With HSE06 with spin–orbit coupling, we obtain for electrons in CaTiS3 (Pnma) a thermoelectric power at 900 K and a carrier density of 1e+18 cm⁻³ of -629 uV/K, a thermoelectric power at 900 K and a carrier density of 1e+19 cm⁻³ of -505 uV/K, a thermoelectric power at 900 K and a carrier density of 1e+20 cm⁻³ of -309 uV/K and a thermoelectric power at 900 K and a carrier density of 1e+21 cm⁻³ of -125 uV/K. With r²SCAN+rVV10, we obtain for C15H10O6Zn (P2/c) an E_above_hull of 181 meV per atom, a cohesive energy of 5.35 eV per atom and a density of 1.90 g/cm3. Calculations on RbAuBr3 (C2/m) with r²SCAN+rVV10 yield a √⟨u²⟩ per Cartesian component for Rb at 298 K of 0.226 Å, a √⟨u²⟩ per Cartesian component for Au at 298 K of 0.146 Å and a √⟨u²⟩ per Cartesian component for Br at 298 K of 0.194 Å. Calculations on Hf2Pd4Si4Zr (Immm, No. 71) with r²SCAN yield a n(Hf 5d) per atom summed over filled states of 3.0, a Hf 5d-band center vs. EF (occupied states) of -3.07 eV, a n(Zr 4d) per atom summed over filled states of 3.1, a Zr 4d-band center vs. EF (occupied states) of -2.28 eV, a n(Pd 4d) per atom summed over filled states of 9.2 and a Pd 4d-band center vs. EF (occupied states) of -4.41 eV. Calculations on MgAu3Al2 (P4/mmm) with r²SCAN yield a nearest-neighbour Au–Al distance of 2.71 Å and a nearest-neighbour Mg–Au distance of 2.87 Å. With r²SCAN, we obtain for Ni4GaGe3 (Cm) a nearest-neighbour Ni–Ge distance of 2.37 Å and a nearest-neighbour Ni–Ga distance of 2.40 Å. With HSE06, we obtain for Mg on In's site in CuPt-ordered InGaP2 (R3m) an acceptor ionization energy (0/−1) of 0.04 eV and an Ec − ε(0/−1) of 1.45 eV. Calculations on YCuS2 (P3m1) with r²SCAN yield a volume per atom of 20.2 A^3/atom. In the lab, YCuS2 (Pnma) shows a volume of 21.06 Å³/atom (diffraction).